First-principles data

According to r²SCAN+U, Ac5W2O12 (space group P1) has a computed smallest direct band-gap energy Eg,dir of 1.85 eV and a computed SOC-corrected band gap of 1.70 eV.

According to r²SCAN+U, NiSeO3 (space group Pnma) has a computed smallest direct band-gap energy Eg,dir of 3.41 eV.

At the r²SCAN+U level, NpLi3O4 (space group I4/mmm) shows a computed smallest direct band-gap energy Eg,dir of 2.07 eV and a computed SOC-corrected band gap of 1.85 eV.

According to hybrid DFT (HSE06), RbH5 (space group C2/m) has a computed smallest direct band-gap energy Eg,dir of 3.62 eV and a computed SOC-corrected band gap of 3.27 eV.

At the hybrid DFT (HSE06) level, SrCa2GeI2 (space group C2) shows a computed smallest direct band-gap energy Eg,dir of 1.26 eV.

At the r²SCAN+rVV10 level, Ga4Sb3As (space group P-43m) shows a computed smallest direct band-gap energy Eg,dir of 0.36 eV and a computed SOC-corrected band gap of 0.00 eV. In experiments on GaAs0.25Sb0.75 (alloy, F-43m), the band gap is 0.68 eV (polycrystal, 300 K, optical).

At the hybrid DFT (HSE06) level, RuRb5O4F2 (space group Amm2) shows a computed smallest direct band-gap energy Eg,dir of 1.89 eV.

According to hybrid DFT (HSE06), Ca2LiRb3F9 (space group P-3m1) has a computed smallest direct band-gap energy Eg,dir of 0.45 eV.

At the hybrid DFT (HSE06) level, HfCe3Tl3S8 (space group R-3m) shows a computed smallest direct band-gap energy Eg,dir of 1.97 eV.

According to hybrid DFT (HSE06), HgInGaSe4 (space group I-4) has a computed smallest direct band-gap energy Eg,dir of 1.68 eV, a computed SOC-corrected band gap of 1.53 eV and a computed minimum direct band gap with spin-orbit coupling of 1.53 eV.

At the hybrid DFT (HSE06) level, Ba2BiAmO6 (space group C2/m) shows a computed smallest direct band-gap energy Eg,dir of 1.59 eV.

At the hybrid DFT (HSE06) level, Mg3B7O13S (space group I-4c2) shows a computed smallest direct band-gap energy Eg,dir of 2.08 eV.

According to hybrid DFT (HSE06), Th4Ce3O14 (space group C2/m) has a computed smallest direct band-gap energy Eg,dir of 3.59 eV, a ρ_calc of 8.95 g/cm³ and a ΔE vs. competing phases of 10 meV/atom.

At the B3LYP level, In2Ba2Se5 (space group Pbca) shows a computed smallest direct band-gap energy Eg,dir of 2.55 eV.

At the hybrid DFT (HSE06) level, SnNa2GeCl6 (space group R3) shows a computed smallest direct band-gap energy Eg,dir of 4.44 eV, a computed SOC-corrected band gap of 4.29 eV and a computed minimum direct band gap with spin-orbit coupling of 4.29 eV.

At the hybrid DFT (HSE06) level, SrB4O7 (space group Pmn21) shows a computed smallest direct band-gap energy Eg,dir of 9.59 eV.

According to hybrid DFT (HSE06), Co2V2O11Se2 (space group P21/m) has a computed smallest direct band-gap energy Eg,dir of 2.83 eV.

At the hybrid DFT (HSE06) level, VCsS2 (space group C2/c) shows a computed smallest direct band-gap energy Eg,dir of 1.78 eV and a computed SOC-corrected band gap of 1.59 eV.

At the hybrid DFT (HSE06) level, RbCsBr2 (space group P4/mmm) shows a computed smallest direct band-gap energy Eg,dir of 5.66 eV, a computed SOC-corrected band gap of 5.47 eV and a computed minimum direct band gap with spin-orbit coupling of 5.47 eV.

According to r²SCAN+rVV10, InSrKCl6 (space group P-31c) has a computed smallest direct band-gap energy Eg,dir of 4.45 eV.

At the hybrid DFT (HSE06) level, Tm2Ge2O7 (space group P41212) (remark: 4f levels left out) shows a computed smallest direct band-gap energy Eg,dir of 5.78 eV.

At the hybrid DFT (HSE06) level, NpOCl3 (space group P42/mnm) shows a computed smallest direct band-gap energy Eg,dir of 2.67 eV.

According to hybrid DFT (HSE06), Al2GeSe (space group I-42d) has a computed smallest direct band-gap energy Eg,dir of 2.00 eV and a computed SOC-corrected band gap of 1.80 eV.

At the hybrid DFT (HSE06) level, perovskite YTiO3 (space group Pnma) shows a computed smallest direct band-gap energy Eg,dir of 2.18 eV, a ρ_calc of 5.34 g/cm³ and a ΔE vs. competing phases of -11 meV/atom. In the lab, YTiO3 (Pnma) shows a band gap of 1.0 eV (Mott gap, approximate).

According to DFT (r2SCAN), normal spinel TiMg2O4 (space group Fd-3m) has a computed smallest direct band-gap energy Eg,dir of 5.00 eV.

According to DFT (r2SCAN), CuZnSe2O6 (space group P21/c) has a computed smallest direct band-gap energy Eg,dir of 1.33 eV.

According to hybrid DFT (HSE06), ScPSe (space group Pnma) has a computed smallest direct band-gap energy Eg,dir of 0.63 eV, a computed SOC-corrected band gap of 0.15 eV and a computed minimum direct band gap with spin-orbit coupling of 0.62 eV.

At the r²SCAN+U+rVV10 level, K4MnRu4(CO3)8·8H2O (space group P-1) shows a computed smallest direct band-gap energy Eg,dir of 0.86 eV.

According to hybrid DFT (HSE06), CdMgTeSe (space group R3m) has a computed smallest direct band-gap energy Eg,dir of 1.83 eV.

At the hybrid DFT (HSE06) level, C26H38N4O8P2 (space group P-1) shows a computed smallest direct band-gap energy Eg,dir of 3.82 eV and a computed SOC-corrected band gap of 3.75 eV.

According to an optimally tuned hybrid with spin-orbit coupling, wurtz-kesterite SnZnLi2Se4 (at the r2SCAN geometry) has a computed smallest direct band-gap energy Eg,dir of 3.09 eV. Experiment gives it a band gap of 2.0 eV (powder, diffuse reflectance).

According to hybrid DFT (HSE06), Ag5IF4 (space group C2/m) has a computed smallest direct band-gap energy Eg,dir of 1.20 eV, a computed SOC-corrected band gap of 1.11 eV and a computed minimum direct band gap with spin-orbit coupling of 1.13 eV.